Computed values

Task: estimate the DFT-r2SCAN result for the (1 0 0) surface plane of Hg2CdTe2S (Cmc2_1, orthorhombic).
Answer: surface ionization potential 5.54 eV

Q: What does SCAN+rVV10 give for ordered CaHf0.5Zr0.5Sb2 (P2/m, monoclinic)?
A: The D(E) averaged from about 0.4 eV below to about 0.4 eV above EF is 0.230 states/eV per atom.

Task: estimate the r²SCAN+rVV10 result for KNp2S4 (P2/m).
Answer: computed width of the forbidden gap in the insulating spin sub-band 3.01 eV

Task: estimate the DFT-r2SCAN result for Li5Sr2Ag5 (Pmmm).
Answer: optical absorption per unit volume of a small spherical particle in water between 400 and 700 nm 48 μm²/μm³ and optical absorption per unit volume of a small spherical particle in water between 700 and 1350 nm 3.3 μm²/μm³

Q: What does r²SCAN+rVV10 give for WSi2(001) [I4/mmm] on a GaN(10-10) [P6_3mc] substrate (remark: this method failed a lab check: work of separation)?
A: The ideal work of separation is 2.92 J/m2.

Q: What does DFT (LDA) give for orthorhombic antiperovskite Sr3SiO (sheared by +0.75% between the [100] and [010] axes)?
A: The computed electronic band gap is 0.26 eV.
Measurements on Sr3SiO (Pnma) find an optical gap of 0.84 eV (from a Tauc plot for a direct gap, at room temperature, by diffuse reflectance, on a pressed powder).

Task: estimate the DFT-r2SCAN result for Li3TcO4 (Pmmn, orthorhombic).
Answer: valence-band separation Ev1 − Ev2 within the VBM spin channel 0.00 eV

Q: What does DFT-PBEsol give for RbLaIn2Cl6 (R3, rhombohedral) (+1.6% biaxial strain parallel to (10-10), zero out-of-plane strain)?
A: The softest optical mode frequency at q = 0 (negative if unstable) is 40.44 1/cm, the one-third of the trace of the high-frequency dielectric tensor is 3.218 and the polarization-averaged long-wavelength refractive index is 1.794.

Q: What does DFT-r2SCAN give for Rb2FeTe3O12 (R-3m, rhombohedral)?
A: The absolute local spin moment on Fe including SOC is 3.10 μ_B.

Q: What does r²SCAN+U give for the (0 1 0) surface plane of K2Mn3F8 (Cmmm, orthorhombic)?
A: The surface ionization potential is 5.02 eV.

Task: estimate the r²SCAN+rVV10 result for Y3TaO7(010) [C222_1] on a ZnGeN2(010) [Pna2_1] substrate.
Answer: ideal work of separation 1.43 J/m2, smallest cross-interface atomic separation 1.78 Å and interfacial dipole energy -0.57 eV

Task: estimate the r²SCAN with spin–orbit coupling result for holes in corundum-type In2O3 (R-3c).
Answer: highest power factor normalised by the relaxation time at 300 K 35 ×10¹⁰ W/(m K² s), highest power factor normalised by the relaxation time at 600 K 46 ×10¹⁰ W/(m K² s) and highest power factor normalised by the relaxation time at 900 K 50 ×10¹⁰ W/(m K² s)

Task: estimate the r²SCAN+rVV10 result for LaYPTe (R3m, rhombohedral).
Answer: imaginary dielectric function ε2 (interband only) at 3 eV 6.6 and imaginary dielectric function ε2 (interband only) at 5 eV 8.0

Q: What does DFT-r2SCAN give for Ag3VO4 (Pmn2_1, orthorhombic)?
A: The E_hull is 21 meV atom⁻¹, the energy of cohesion is 4.32 eV per atom and the theoretical density is 6.21 g/cc.

Q: What does r²SCAN+SOC give for Ti4MoIr3 (I4/mmm)?
A: The D(E) averaged from about 0.2 eV below to about 0.2 eV above EF is 0.506 states/eV per atom.

Task: estimate the DFT-r2SCAN result for ordered Sr0.5Ca0.5Mg2 (F-43m, cubic).
Answer: ωp 4.68 eV, square root of the mean-square Fermi velocity 5.71 ×10⁵ m/s and ρ·λ 14.6 ×10⁻¹⁶ Ω m²

Task: estimate the r²SCAN with spin–orbit coupling result for Ca5Sn2As6 (Pbam).
Answer: spin-splitting energy ΔE (VB) 0.00 meV, VB spin-splitting coefficient α 0.00 eV Å, spin splitting of the conduction band 0.00 meV and k-linear conduction-band spin-splitting coefficient 0.00 eV Å

Task: estimate the DFT-HSE06 result for Sr3YRhO6 (R-3c, rhombohedral).
Answer: high-frequency dielectric constant 4.10, index of refraction (n) 2.03, birefringence 0.158, normal-incidence reflectance below the band gap 0.115 and electronic polarisability 19.0 Å³ per formula unit

Q: What does r²SCAN with spin–orbit coupling give for Ba2PtO3 (Immm, orthorhombic) (remark: The undoped crystal's own electrons and holes change the coefficient by 10 μV/K or more up to 10¹⁸ per cm³ at 300 K, up to 10²⁰ at 600 K and up to 10²⁰ at 900 K, and the second set's often at heavier doping and lower temperature too. Those values, of which some even have their sign reversed, hang on the gap, and on giving electrons and holes the same relaxation time. r2SCAN usually makes a gap too narrow. HSE06 gives these bands a gap of 1.71 eV)?
A: The intrinsic Seebeck coefficient at 300 K with DOS scattering is -603 uV/K, the intrinsic Seebeck coefficient at 600 K with DOS scattering is -360 uV/K and the intrinsic Seebeck coefficient at 900 K with DOS scattering is -291 uV/K.

Task: estimate the r²SCAN+rVV10 with HSE06 band edges result for P63/mmc K3Sb(10-10) on Immm Rb2PtS2(011).
Answer: valence band offset Ev(K3Sb) − Ev(Rb2PtS2) 0.999 eV and conduction band offset Ec(K3Sb) − Ec(Rb2PtS2) -0.543 eV

Q: What does DFT-r2SCAN give for YPdAl2 (Cmcm, orthorhombic) (remark: metallic, and in good metals electrons carry most of the heat)?
A: The electronic thermal conductivity κe at 300 K estimated using the Wiedemann-Franz law is 27 W/(m K), the K/μ is 1.82, the compressional wave velocity is 5.49 km/s, the vt is 3.10 km/s, the Debye velocity is 3.44 km/s, the θD is 384 K and the minimum lattice thermal conductivity is 0.91 W/(m K).

Task: estimate the DFT-r2SCAN result for ordered BaPd2As1.5P0.5 (P-4m2, tetragonal).
Answer: Ba 5d projected DOS at the Fermi level (states/eV per Ba atom) 0.42, Pd 4d projected DOS at the Fermi level (states/eV per Pd atom) 0.44, As 4s projected DOS at the Fermi level (states/eV per As atom) 0.037, As 4p projected DOS at the Fermi level (states/eV per As atom) 0.69 and P 3p projected DOS at the Fermi level (states/eV per P atom) 0.41

Task: estimate the r²SCAN+U result for SrMgCr(PO4)2 (P-1, triclinic).
Answer: electric field gradient Vzz at Sr -6.59 ×10²¹ V/m², EFG asymmetry parameter η at the Sr site 0.99, unsigned quadrupole coupling constant (QCC) of Sr 48.6 MHz, highest zero-field quadrupole resonance frequency of the Sr nuclei 7.42 MHz, electric field gradient Vzz at Mg -1.75 ×10²¹ V/m² and EFG asymmetry parameter η at the Mg site 0.33

Task: estimate the r²SCAN+rVV10 result for the (1 0 1) surface plane of Gd2MnIrB4 (P2_1/m, monoclinic).
Answer: surface energy γ 1.80 J/m2